First-principles data

crystal, space group, case, functional, volume per atom [Å3/atom], measured
CuAgZn6, P4/mmm, -, r2SCAN, 13.9, -
Ti2CuAu, "P4/mmm, no. 123", -, r2SCAN, 15.5, -
La2Pd4Al3Si, "P-4m2, no. 115", +2.4% biaxial strain in the (100) plane, PBEsol, 19.3, -
Mn2AlPb, "I4mm, no. 107", -, LDA, 15.0, -
TiNi2Al5, I4/mmm, -, PBEsol, 13.6, -
Ce3Au3Sb4, "I-43d, no. 220", -, r²SCAN+rVV10, 25.6, -
Mg2Cd2HgTe5, R3m, at 4.5 GPa, HSE06, 31.6, -
TlGaO2, "P212121, no. 19", -, r²SCAN+rVV10, 15.6, -
Ta3V, "Pnnm, no. 58", -, r2SCAN, 17.2, -
Au2CuSn4, "C2/m, no. 12", -, r2SCAN, 22.5, -
CuCd2GaS4, I-4, -, r2SCAN, 21.7, -
L12 CrPt3, "Pm-3m, no. 221", -, LDA, 14.1, volume 14.52 Å³/atom (diffraction)
CsRb3Pt2Sb4, "Amm2, no. 38", -, HSE06, 37.5, -
ZnSeO3, "Pbca, no. 61", -, PBE, 14.5, volume 13.40 Å³/atom (diffraction)
Ni3AuBi8, "R-3, no. 148", -, r2SCAN, 24.5, -
Ni2Ga2Al, "P-3m1, no. 164", -1% biaxial strain in the (0001) plane, HSE06, 13.3, -